Simulation summary

B2AlP2As (I-4m2) by PBEsol => atomic volume 15.0 Å³ per atom
SnYZn (P63/mmc, #194) by HSE06 => atomic volume 22.5 Å³ per atom
defect chalcopyrite cadmium aluminum sulfide (I-4, #82) by PBEsol => atomic volume 22.1 Å³ per atom; vs observed: volume = 22.82 Å³/atom (diffraction)
Cu2ZnSiTe2S2 (P1) by HSE06+D3 => atomic volume 21.2 Å³ per atom
cadmium telluromolybdate (CdMoTeO6) (P-421m, #113) by r2SCAN => atomic volume 14.2 Å³ per atom; vs observed: volume = 14.05 Å³/atom (diffraction)
CrRuTa6 (I4/mmm, #139) by r2SCAN => atomic volume 16.6 Å³ per atom
Ga3InNSb3 (Cm, #8) by MACE-MPA-0 (machine-learned potential) => atomic volume 23.9 Å³ per atom
AlAsC2Hf4 (P-6m2, #187) by r2SCAN => atomic volume 16.2 Å³ per atom
manganese thiophosphate (MnPS3) (R-3, #148) by r²SCAN+rVV10 => atomic volume 20.3 Å³ per atom
Rb2S4Si (C2/m, #12) by r²SCAN+rVV10 => atomic volume 28.0 Å³ per atom
AcLi2O6Pu (R-3, #148) by r2SCAN => atomic volume 13.9 Å³ per atom
ordered Si1.5Ge0.5C (Cm, #8) by LDA => atomic volume 12.8 Å³ per atom